Task: estimate the r²SCAN result for Tl6RuO6 [R-3].
Answer: states at the Fermi level per eV per atom of its element (Tl 6s) 0.055, states at the Fermi level per eV per atom of its element (Tl 6p) 0.054, states at the Fermi level per eV per atom of its element (Ru 4d) 0.56 and states at the Fermi level per eV per atom of its element (O 2p) 0.17

Task: estimate the r²SCAN result for Li3Sc3GeS8 [R-3m].
Answer: electron density of states mass 0.32 m_e, effective density of conduction states at 300 K 4.5e+18 per cm³, distance to the next conduction band 1.69 eV, hole mass 0.73 m_e, hole density of states mass 2.3 m_e and effective density of valence states at 300 K 9e+19 per cm³

Task: estimate the r²SCAN with HSE06 band edges result for P-site S (S_P) in FeSi4P4 [P1] (site 1a at 0.16 0.01 0.31, in the growth that favours it most).
Answer: formation energy with Fermi level in mid gap 0.69 eV

Q: What does r²SCAN give for Sc6Ru5Au [Immm]?
A: The permittivity at 633 nm (ε1) is 0.65 and the permittivity at 633 nm (ε2) is 14.

Q: What does r²SCAN give for CaY [P-3m1]?
A: The plasma frequency is 1.87 eV, the rms Fermi velocity is 2.61 ×10⁵ m/s, the resistivity times mean free path is 39.0 ×10⁻¹⁶ Ω m², the lowest plasma frequency is 1.68 eV, the highest plasma frequency is 1.96 eV and the resistivity times mean free path along best axis is 36.1 ×10⁻¹⁶ Ω m².

In experiments on ThAs (Fm-3m), the bulk modulus is 118 GPa (high-pressure X-ray diffraction).
Q: What does r²SCAN+rVV10 give for ThAs [Fm-3m]?
A: The bulk modulus is 109 GPa.

Task: estimate the PET-OMat-S+D3(BJ) (machine-learned potential) result for Bi3SbSe2Te4 [R3m] (+0.75% uniaxial strain along [1-100]).
Answer: lowest optical phonon at the zone centre (negative if imaginary) 20.53 cm⁻¹

Q: What does r²SCAN+SOC give for negative charge carriers (e⁻) in InAl11O17 [P63/mmc]?
A: The highest power factor over relaxation time (300 K) is 14 ×10¹⁰ W/(m K² s), the highest power factor over relaxation time (600 K) is 20 ×10¹⁰ W/(m K² s) and the highest power factor over relaxation time (900 K) is 22 ×10¹⁰ W/(m K² s).

Task: estimate the MGGAC result for SrCaBi4O8 [Cm] (-1.2% biaxial strain in the (100) plane).
Answer: calculated smallest direct gap 3.597 eV

Task: estimate the HSEsol result for Mn2Co2SiGe [P-6m2] (1 + 1 superlattice).
Answer: density of states within about 0.4 eV of the Fermi level 0.234 states/eV per atom, spin polarisation near the Fermi level 0.97 % and largest spin moment on one atom 3.680 μB

Task: estimate the SevenNet-0 (machine-learned potential) result for Fe4HfSi3 [P4/mmm] (remark: without LO-TO splitting).
Answer: top optical phonon 378 cm-1

Task: estimate the r²SCAN+rVV10 with HSE06 band edges result for Te-site F (F_Te) in AgCd2AlTe4 [I-42m].
Answer: transition level above valence band (+1/-1) 0.95 eV and transition level below conduction band (+1/-1) 0.87 eV

Q: What does r²SCAN+rVV10 give for ML ZrS2 contacted by Ir(111) (remark: the sheet didn't stay whole)?
A: The unrelaxed work of separation is 2.029 J/m², the spacing is 2.22 Å, the work function of the contact is 5.628 eV and the change of vacuum level on adding the sheet is -0.454 eV.

Q: What does r²SCAN give for Mo2Ni6P3 [Pmmn]?
A: The bulk modulus is 239 GPa.

Q: What does r²SCAN+rVV10 with HSE06 band edges give for Ni on Mg's site in Mg4TeSe2S [P-4m2] (site 2g at 0 0.5 0.15, in the growth that favours it most)?
A: The formation energy with Fermi level in mid gap is 1.01 eV.

Q: What does r²SCAN give for Ag3BiSe4 [I-42m] (-1.2% biaxial strain in the (001) plane)?
A: The calculated band gap is 0.00 eV.

Q: What does optPBE-vdW give for PdAuAgGa [I-4m2]?
A: The calculated band gap is 0.00 eV.

Task: estimate the r²SCAN result for LiHgPdF6 [P42nm].
Answer: nearest neighbours (Pd–F) 1.93 Å, nearest neighbours (Li–F) 2.00 Å and nearest neighbours (Hg–F) 2.18 Å

Task: estimate the r²SCAN+rVV10 result for Cmcm BaPd(010) on top of R-3m TlSbTe2(10-14).
Answer: shortest distance across 3.57 Å and interface dipole -1.88 eV

Q: What does r²SCAN with HSE06 band edges give for a N-site vacancy (V_N) in WN2 [Fd-3m] (in equilibrium with the phases into which the crystal would decompose)?
A: The formation energy with Fermi level in mid gap is 2.19 eV.

Q: What does r²SCAN+rVV10 with HSE06 band edges give for R-3 MgPdF6(01-12) on Fdd2 PtF4(010)?
A: The valence offset (film less substrate) is -1.84 eV and the conduction offset (film less substrate) is -0.91 eV.

Q: What does r²SCAN+rVV10 give for La4AsN2Te2 [C2/m]?
A: The elastic constant (C44) is 22.5 GPa, the elastic constant (C55) is 26.2 GPa, the elastic constant (C66) is 36.0 GPa, the elastic constant (C15) is -1.7 GPa, the elastic constant (C25) is -3.0 GPa and the elastic constant (C35) is 1.5 GPa.

Q: What does r²SCAN give for Ba6Mg5Zn [Cmmm]?
A: The shear modulus is 10.2 GPa, the Young's modulus is 25.5 GPa, the Poisson ratio is 0.25, the density is 3.45 g/cm³, the hydrostatic bulk modulus is 17.2 GPa and the universal anisotropy index is 2.4.

Q: What does r²SCAN give for Zr5N2 [C2/c]?
A: The mean Bader basin volume (Zr) is 19.3 Å³ and the mean Bader basin volume (N) is 12.4 Å³.